First-principles data

Calculations on Ba₃Pd₂Ga₂ (space group Immm, no. 71) with r2SCAN yield an energy above hull of 48 meV/atom, a cohesive energy of 3.43 eV/atom, a states at Fermi level of 0.49 per eV per atom, an unenhanced Sommerfeld coefficient of 8.12 mJ/(mol K²) and a density of 6.04 g/cm³. With r2SCAN, we obtain for Pd₂TiAl (space group P4/mmm, no. 123) an energy above hull of 20 meV/atom, a cohesive energy of 4.87 eV/atom, a states at Fermi level of 0.49 per eV per atom, an unenhanced Sommerfeld coefficient of 4.64 mJ/(mol K²) and a density of 8.05 g/cm³. Calculations on Y2NiBi4 (space group Pccm) with PET-MAD, harmonic, at constant volume, on a structure that the potential relaxed and DFT didn't yield a harmonic heat capacity at 298 K by a learned potential of 171.5 J/(mol K). With r2SCAN+rVV10, we obtain for amorphous Zn60Si20W20 oxide (remark: a learned potential made the glass) a vibrational entropy at 300 K of 2.54 k_B per atom and a zero-point energy of 73.8 meV/atom. With PBEsol+DMFT, we obtain for Ba₂V₂Ni₂As₃P (space group C2, no. 5) an electronic heat capacity coefficient γ of 74.01 mJ/(mol K²). With r2SCAN, harmonic, we obtain for A-type scandium oxide (Sc2O3) a ratio of the lowest phonon gap's upper edge to its lower (1 if there is no gap) by r2SCAN of 1, a zero-point energy by r2SCAN of 67.5 meV per atom and a vibrational entropy at 298 K by r2SCAN of 90.5 J/(mol K). When Sc2O3 (Ia-3) is measured, the standard entropy is 77 J/(mol K) (298.15 K, evaluated compilation). With r2SCAN+rVV10, we obtain for Ba₈Bi₅S (space group I4̄, no. 82) an energy above hull of 29 meV/atom, a cohesive energy of 3.74 eV/atom, a states at Fermi level of 0.62 per eV per atom, an unenhanced Sommerfeld coefficient of 20.4 mJ/(mol K²), a density of 6.33 g/cm³ and a formation energy with spin-orbit coupling of -1.345 eV/atom. Calculations on KSr₂Ta₃O₉ (space group P3̄m1, no. 164) with r2SCAN, harmonic yield a ratio of the lowest phonon gap's upper edge to its lower (1 if there is no gap) by r2SCAN of 1.26, a zero-point energy by r2SCAN of 58.4 meV per atom and a vibrational entropy at 298 K by r2SCAN of 342 J/(mol K). With PET-MAD, by thermodynamic integration, we obtain for LaMg6Ga2 (space group P4/mmm) a melting point by a universal potential of 957 K, a heat of fusion by a universal potential of 113.4 kJ/mol and a change of volume on melting by a universal potential of 3.3 %. With r2SCAN+rVV10, we obtain for Hg₂CdTe₂Se (space group Cmc2₁, no. 36) an isochoric heat capacity (50 K) of 84.6 J/(mol K), an isochoric heat capacity (100 K) of 123.6 J/(mol K), an isochoric heat capacity (200 K) of 142.2 J/(mol K), an isochoric heat capacity (298 K) of 146.4 J/(mol K), an isochoric heat capacity (600 K) of 148.8 J/(mol K) and an isochoric heat capacity (1000 K) of 149.4 J/(mol K). With r2SCAN, we obtain for Au₈Al₃ alloyed with Pt at 13 of 32 Au positions and Sb at 6 of 12 Al positions (remark: it fails the test of stability) a volume change on forming from the elements of -3.57 %, a heat of formation of -0.269 eV/atom and an energy above competing phases of 0.19 eV/atom. With r2SCAN+U, we obtain for CaMnFeF₆ (space group P4₂nm, no. 102) a vibrational entropy (50 K) of 18.0 J/(mol K), a vibrational entropy (100 K) of 65.7 J/(mol K), a vibrational entropy (200 K) of 161.1 J/(mol K), a vibrational entropy (298 K) of 234.9 J/(mol K), a vibrational entropy (600 K) of 380.7 J/(mol K) and a vibrational entropy (1000 K) of 492.3 J/(mol K).